| Crystal | Space group | Case | Functional | Electronic heat capacity coefficient γ [mJ/(mol K²)] | measured |
|---|---|---|---|---|---|
| Pd8Si2S | C2/m | (110) surface, 3.8 Å film | PBEsol+DMFT | 14.44 | - |
| tetragonal WRu2Ni | P4/mmm, no. 123 | - | PBEsol+DMFT | 6.556 | - |
| tetragonal Mg2RuCu | P4/mmm, no. 123 | - | PBEsol+DMFT | 4.976 | - |
| TiSiTa2C4 | P2/m | - | PBEsol+DMFT | 6.360 | - |
| tetragonal TiRhAg2Al8 | P422, no. 89 | - | PBEsol+DMFT | 14.84 | - |
| monoclinic La2Cu2O5 (100) | C2/m, no. 12 | 12.2 Å thin film | PBEsol+DMFT | 10.872 | - |
| orthorhombic LaRu2P2 | Fmmm, no. 69 | - | PBEsol+DMFT | 5.410 | LaRu2P2 (I4/mmm): Sommerfeld coefficient = 11.5 mJ/(mol K²) (by heat capacity, on single crystals) |
| cubic AlPd3 | Pm-3m, no. 221 | - | PBEsol+DMFT | 6.020 | - |
| Hf3Ti3CoSeS | P-6 | - | PBEsol+DMFT | 13.977 | - |
| trigonal Co3CuAl2 | P3m1, no. 156 | under an applied pressure of 1.5 GPa | PBEsol+DMFT | 42.366 | - |
| tetragonal Ti2PdAl8 | P4/mmm, no. 123 | - | PBEsol+DMFT | 15.42 | - |
| Fe2PdPtTe8 | C2/m | -1% biaxial strain in the (001) plane | PBEsol+DMFT | 42.79 | - |
| rhombohedral In2CoNiSb2 | R3m, no. 160 | +1% (10-10) biaxial strain | PBEsol+DMFT | 6.054 | - |
| cubic Pd3Zn | Fm-3m, no. 225 | - | PBEsol+DMFT | 2.608 | - |
| tetragonal Mg2Sc2Ni | I4/mmm, no. 139 | - | PBEsol+DMFT | 7.010 | - |
| rhombohedral Fe3MnSi4 | R3, no. 146 | - | PBEsol+DMFT | 35.576 | - |
| MgScTi | P4/nmm | on the lattice of MgScZr | PBEsol+DMFT | 11.127 | - |
| orthorhombic TiGa2 | Cmmm, no. 65 | - | PBEsol+DMFT | 2.940 | - |
| orthorhombic WMn2AlB4 | Pmmm, no. 47 | at the lattice parameters of CrMn2AlB4 | PBEsol+DMFT | 42.720 | - |
| Ti2WCo3Ge3 | Amm2 | (010) surface, 10.5 Å film | PBEsol+DMFT | 36.261 | - |
| orthorhombic WVS4 | Pmma, no. 51 | - | PBEsol+DMFT | 7.722 | - |
| trigonal NbVTe4 | P-3m1, no. 164 | SL with (m, n) = (3, 3) | PBEsol+DMFT | 22.122 | - |
| cubic Pd3Cd | Pm-3m, no. 221 | - | PBEsol+DMFT | 6.560 | - |
| rhombohedral Co2Pt2Ni3 (11-20) | R-3m, no. 166 | 3.9 Å thin film | PBEsol+DMFT | 239.26 | - |
| hexagonal Co2Au2GaSb | P-6m2, no. 187 | - | PBEsol+DMFT | 20.370 | - |
| tetragonal Co2WSi2 | I4/mmm, no. 139 | - | PBEsol+DMFT | 9.970 | - |
| LaCoSi | P4/nmm | - | PBEsol+DMFT | 12.258 | - |
| tetragonal Ti2NiGa | P4/mmm, no. 123 | at the lattice parameters of Sc2NiGa | PBEsol+DMFT | 25.676 | - |
| Fe2CoB2 | P4/mbm | - | PBEsol+DMFT | 57.45 | - |
| tetragonal Ti6CoCuRh4 | I4/mmm, no. 139 | - | PBEsol+DMFT | 46.66 | - |
| tetragonal ordered CuS0.5Te0.5 | P-4m2, no. 115 | - | PBEsol+DMFT | 2.496 | - |
| Heusler Ni2VAl | - | - | PBEsol+DMFT | 11.180 | Sommerfeld coefficient = 14.168 mJ/(mol K²) (Heusler) |